First-principles data

Calculations on Hf8In2C3N3 (space group P-3m1) with r2SCAN yield a per-atom electron population of the occupied Hf(5d) states of 2.7, a barycentre of the filled part of the Hf 5d band referenced to the Fermi energy of -3.61 eV, a per-atom electron population of the occupied In(5s) states of 1.1, a barycentre of the filled part of the In 5s band referenced to the Fermi energy of -5.78 eV, a per-atom electron population of the occupied In(5p) states of 2.2 and a barycentre of the filled part of the In 5p band referenced to the Fermi energy of -2.94 eV. Calculations on Ga<sub>2</sub>SbP (space group P-4m2, #115) with r²SCAN + SOC (remark: The undoped crystal's own electrons and holes change the coefficient by 10 μV/K or more up to 10¹⁸ per cm³ at 600 K and up to 10¹⁹ at 900 K, and the second set's often at heavier doping and lower temperature too. Those values, of which some even have their sign reversed, hang on the gap, and on giving electrons and holes the same relaxation time. r2SCAN usually makes a gap too narrow. HSE06 gives these bands a gap of 0.68 eV) yield a Seebeck coefficient S (undoped, DOS scattering, 300 K) of -397 uV/K, a Seebeck coefficient S (undoped, DOS scattering, 600 K) of -193 uV/K and a Seebeck coefficient S (undoped, DOS scattering, 900 K) of -136 uV/K. With r²SCAN+rVV10 with HSE06 band edges, we obtain for the MgF<sub>2</sub> (101) (rutile type)/CoAl (110) interface an E<sub>c</sub> − E<sub>F</sub> at the interface of 3.14 eV. Calculations on the β-Ga<sub>0.75</sub>Al<sub>1.25</sub>O<sub>3</sub>/β-Ga<sub>1.75</sub>In<sub>0.25</sub>O<sub>3</sub> interface (substrate: β-Ga<sub>2</sub>O<sub>3</sub>(010)) with a dielectric-dependent hybrid + SOC (remark: this method failed a lab check: barrier for holes) yield a valence band offset E<sub>v</sub>(β-Ga0.75Al1.25O3) − E<sub>v</sub>(β-Ga1.75In0.25O3) of -0.032 eV. Calculations on Fe<sub>3</sub>GeN (space group Cmcm, #63) with r2SCAN yield a Fe–N nearest-neighbor distance of 1.90 angstrom and a Fe–Ge nearest-neighbor distance of 2.51 angstrom. With PBEsol, we obtain for SrPd<sub>5</sub> (space group F-43m, #216) a cell volume per atom of 17.5 Å³/atom. When SrPd5 (P6/mmm) is measured, the volume is 18.37 Å³/atom (diffraction). With r²SCAN+rVV10 with HSE06 band edges, we obtain for the Cs<sub>2</sub>TeBr<sub>6</sub> (111)/SnS (100) heterointerface a valence band offset E<sub>v</sub>(Cs<sub>2</sub>TeBr<sub>6</sub>) − E<sub>v</sub>(SnS) of -1.70 eV. Calculations on Cs<sub>3</sub>SbS<sub>3</sub> (space group P2<sub>1</sub>3, #198) with r²SCAN+rVV10 and r²SCAN yield a maximum thickness-shear electromechanical coupling coefficient k² of 0.4 %, a maximum effective transverse piezoelectric coefficient e<sub>31</sub>,f of 0.05 C m⁻² and a maximum energy harvesting figure of merit of 0.03 GPa. Calculations on CS2 (space group P42/mnm) with GW (G0W0 from HSE06) yield a computed E<sub>g</sub> of 5.70 eV. Calculations on SrNiTeO<sub>6</sub> (space group P312, #149) (600 K) with r²SCAN+U yield a lattice thermal conductivity along the a axis within a single 100 nm grain of 4.8 W m-1 K-1, a lattice thermal conductivity κ<sub>L</sub> of an individual 100 nm crystallite along the b axis of 4.8 W m-1 K-1 and a κ<sub>L</sub> ∥ c (within one 100 nm grain) of 2.2 W m-1 K-1. With HSE06, we obtain for Cs<sub>2</sub>RbYH<sub>6</sub> (space group Fm-3m, #225) a computed E<sub>g</sub> of 3.80 eV. Calculations on PaSc2Os3 (space group P-3m1) with r2SCAN yield a per-atom electron population of the occupied Os(5d) states of 7.0 and a barycentre of the filled part of the Os 5d band referenced to the Fermi energy of -2.55 eV. With r2SCAN, we obtain for Sr<sub>3</sub>CaIr<sub>2</sub>O<sub>9</sub>(100) (space group P2<sub>1</sub>/c, #14) (terminated by a half layer of Ca, with O and Sr beneath) a surface energy σ of 1.29 J/m2. With r2SCAN, we obtain for CaReN3 (space group C2/c) a distance to the convex hull of 0.0 meV/atom, an E<sub>coh</sub> per atom of 5.50 eV atom⁻¹, a density of 5.76 g/cm^3 and a spin-orbit-corrected formation energy per atom of -0.683 eV atom⁻¹. Calculations on CsBaScBr<sub>6</sub> (space group P-31c, #163) with r²SCAN+rVV10 yield a size of the Ba NMR quadrupolar coupling C<sub>Q</sub> of 33.7 MHz, a highest ν<sub>NQR</sub>(Ba) of 16.9 MHz, a V<sub>zz</sub> at the Sc nucleus of -0.32 ×10²¹ V/m², an EFG asymmetry parameter η at the Sc site of 0.00, a size of the Sc NMR quadrupolar coupling C<sub>Q</sub> of 1.70 MHz and a highest ν<sub>NQR</sub>(Sc) of 0.363 MHz. With r2SCAN, we obtain for Sc<sub>2</sub>IrSn (space group P4/mmm, #123) a per-atom electron population of the occupied Sc(3d) states of 1.9, a barycentre of the filled part of the Sc 3d band referenced to the Fermi energy of -2.60 eV, a per-atom electron population of the occupied Ir(5d) states of 8.1, a barycentre of the filled part of the Ir 5d band referenced to the Fermi energy of -3.31 eV, a per-atom electron population of the occupied Sn(5s) states of 1.4 and a barycentre of the filled part of the Sn 5s band referenced to the Fermi energy of -7.74 eV. Calculations on electron transport in LaO(NO<sub>3</sub>) (space group Pcca, #54) with r²SCAN + SOC (remark: The electrons are so heavy that they may hop rather than move in bands, which the calculation assumes) yield a thermoelectric power (TEP) at 600 K with doping of 1e+18 per cubic centimetre of -823 uV/K, a thermoelectric power (TEP) at 600 K with doping of 1e+19 per cubic centimetre of -624 uV/K, a thermoelectric power (TEP) at 600 K with doping of 1e+20 per cubic centimetre of -426 uV/K and a thermoelectric power (TEP) at 600 K with doping of 1e+21 per cubic centimetre of -226 uV/K. Calculations on TiTa<sub>2</sub> (space group I4/mmm, #139) with vdW-DF-C09 yield an electronic density of states near the Fermi level (within about 0.2 eV) of 1.819 states/eV per atom and a ⟨v<sub>F</sub>⟩ of 3.401 10⁵ m/s. With r²SCAN with HSE06 band edges, we obtain for a N-on-S antisite defect (NS) in Y<sub>4</sub>N<sub>2</sub>S<sub>3</sub> (space group Pnnm, #58) (on the 2a site, fractional coordinates 0, 0, 0) an E<sub>CBM</sub> - E(3+/2+) of 1.91 eV, an E(2+/+) - E<sub>VBM</sub> of 0.87 eV, an E<sub>CBM</sub> - E(2+/+) of 1.26 eV, an E(+/-) - E<sub>VBM</sub> of 0.93 eV and an E<sub>CBM</sub> - E(+/-) of 1.19 eV. Calculations on Rb<sub>3</sub>PaSn<sub>2</sub>Te<sub>6</sub> (space group C2/m, #12) with r²SCAN+rVV10 yield a Pa–Te nearest-neighbor distance of 3.02 angstrom, a Sn–Te nearest-neighbor distance of 3.18 angstrom and a Rb–Te nearest-neighbor distance of 3.60 angstrom. With Boltzmann equation in PET-MAD, on a structure that the potential relaxed and DFT didn't, with Ga's mass set to 92.9, we obtain for GaAlO<sub>3</sub> (space group C2/m, #12) (temperature: 300, mass of: Ga, mass: 92.9) a mean phonon thermal conductivity at room temperature from ML-potential Boltzmann transport with mass substitution on one element of 18.07 W m-1 K-1, a κ<sub>L</sub> along the highest-κ<sub>L</sub> direction with one element's mass modified (BTE, MLIP, 300 K) of 22.93 W m-1 K-1, a Boltzmann-transport lattice thermal conductivity κ<sub>l</sub> along the poorest-conducting direction at room temperature from a machine-learned force field after mass substitution on one element of 12.22 W m-1 K-1, a lattice thermal conductivity anisotropy ratio κ<sub>max</sub>/κ<sub>min</sub> at room temperature (BTE, machine-learned potential, one element's mass changed) of 1.88, a MLIP-BTE mean phonon thermal conductivity κ<sub>ph</sub> at room temperature with no isotopic disorder and the atomic mass of one element replaced of 18.22 W m-1 K-1 and a mean frequency-normalised phonon broadening at room temperature from Boltzmann transport using an ML force field with one element's atomic mass artificially changed of 1.39 %. With r²SCAN+rVV10, we obtain for C<sub>14</sub>H<sub>8</sub>Se<sub>2</sub> (space group P2<sub>1</sub>/c, #14) an electron m* at 2° relative to the a axis of 1.2 m_e, an electron mass 2° off the ab-plane normal of 6.8 m_e and an electron effective mass along [010] of 12 m_e. With r2SCAN, we obtain for the (100) surface of BaCu(SeO3)2 (space group C2/c) (ending in O over Se, from the bulk band edges) a surface electron affinity (EA) of 4.04 eV. Calculations on a Se-on-As antisite defect (SeAs) in In<sub>3</sub>AsSe<sub>6</sub> (space group P-1, #2) with DD-RSH-CAM yield an E(+/0) - E<sub>VBM</sub> of 0.77 eV, an E<sub>CBM</sub> - E(+/0) of 0.83 eV, an E(0/-) - E<sub>VBM</sub> of 1.05 eV and an E<sub>CBM</sub> - E(0/-) of 0.55 eV.